According to GGA-PBE, hexagonal Al₂Sc₂Li₃B₂ in P-6m2 has a volumetric mass density of 2.06 g/cm^3, an energy relative to competing phases of 110 meV atom⁻¹, an atomization energy per atom of 3.94 eV per atom and a DOS at E_F of 0.57 per eV per atom.
According to r²SCAN, C14 MoBe2 in P63/mmc has a volumetric mass density of 6.09 g/cm^3, an energy relative to competing phases of -108 meV atom⁻¹, an atomization energy per atom of 4.74 eV per atom and a DOS at E_F of 0.32 per eV per atom. When it is measured, the density is 6.058 g/cm³ (X-ray density).
According to r²SCAN, tetragonal Sn₂NiCo in P4/mmm (remark: without LO-TO splitting) has an ω_max(Γ) of 187 1/cm.
According to PET-MAD-S 1.6 (machine-learned potential), hcp Zn in P6₃/mmc (+4.5% biaxial strain in the (11-20) plane) (remark: doubtful: it relaxed to a cell whose proportions differ from the given one's by over 8%) has a mean atomic volume of 16.3 Å³ per atom. Experimentally, unstrained Zn (P63/mmc) has a volume of 15.21 Å³/atom (diffraction).
According to GGA-PBE, CoZn in Pm-3m has a volumetric mass density of 8.65 g/cm^3, an energy relative to competing phases of 98 meV atom⁻¹, an atomization energy per atom of 3.02 eV per atom and a DOS at E_F of 1.75 per eV per atom.
At the GGA-PBEsol level, Hf2TiSi3 in P-3m1 (remark: doubtful) shows an electronic density of states near the Fermi level (within about 0.2 eV) of 0.175 states/eV per atom.
According to PET-OMAD-S (machine-learned potential), alpha-cristobalite SiO₂ in P4₁2₁2 has a softest optical mode frequency at q = 0 (negative if unstable) of 38.63 1/cm.
According to a calculation of effective masses (r2SCAN on HSE06's structure, without spin-orbit coupling), rhombohedral Sr₂SeS in R-3m has a splitting between the spin-up and spin-down valence band maxima of 0.00 eV.
At the r²SCAN level, tetragonal In₂Ir₄EuGe₄ in I-42m shows an incompressibility of 149 GPa.
At the GGA-PBEsol level, hexagonal VTaN₂ in P-6m2 shows a formation energy per atom of -1.32 eV per atom.
At the r²SCAN level, Os2TaGa in Fm-3m shows a volumetric mass density of 17.59 g/cm^3, an atomization energy per atom of 7.15 eV per atom and a DOS at E_F of 0.035 per eV per atom.
At the r²SCAN level, orthorhombic Mo₂CsSbO₈ in Pcc2 shows a formation energy per atom of -2.03 eV per atom.
At the r²SCAN level, tetragonal Cu₂Li₈O₅ in I4/m shows a magnetic moment of 0.00 μB per atom.
According to r²SCAN, CaCr2O4 in Fd-3m has a largest atom-resolved magnetic moment of 2.46 μB, a magnetization of 0.00 T and an energy by which FM order is favored over the best competing order of -1 meV per magnetic atom. Experiment gives CaCr2O4 (Pnma) an ordered moment of 2.88 μB (for Cr, 1.5 K, neutron powder diffraction).
According to LDA, a 2D sheet of rhombohedral In₃Te₄ in R-3m (2 layers) has an energy of cleavage of 0.28 J m-2.
According to r2SCAN+rVV10, cubic IrTiP in F-43m has a formation energy per atom of -1.04 eV per atom.
At the DD-RSH-CAM level, zinc-blende BP in F-43m shows a computed DD-RSH-CAM direct–fundamental gap difference E_g,dir − E_g of 2.44 eV.
At the r²SCAN level, tetragonal TiScGe in P4/nmm shows a volumetric mass density of 4.92 g/cm^3, an energy relative to competing phases of -43 meV atom⁻¹, an atomization energy per atom of 5.00 eV per atom and a DOS at E_F of 0.53 per eV per atom.
At the r²SCAN level, CuKrI in P4/nmm shows a high-frequency dielectric constant of 3.48.
At the r2SCAN+D4 level, monoclinic ScOBr in C2/m shows a magnetic moment of 0.00 μB per atom.
According to PBE0@PBE, B1 NaI has a computed band gap E_g of 5.41 eV. In experiments on NaI (Fm-3m), the band gap is 5.8 eV.
According to r2SCAN+rVV10, monoclinic BiSbSe₂I₂ in P2₁/m has a formation energy per atom of -0.43 eV per atom.
According to GGA-PBE, monoclinic MoMgSr₂O₆ in C2/m has a computed band gap E_g of 2.22 eV. Experiment gives MoMgSr2O6 (I4/m) a band gap of 2.7 eV (powder, diffuse reflectance).
According to PW91, LaAlGe in P4/nmm has an electronic density of states near the Fermi level (within about 0.2 eV) of 0.729 states/eV per atom.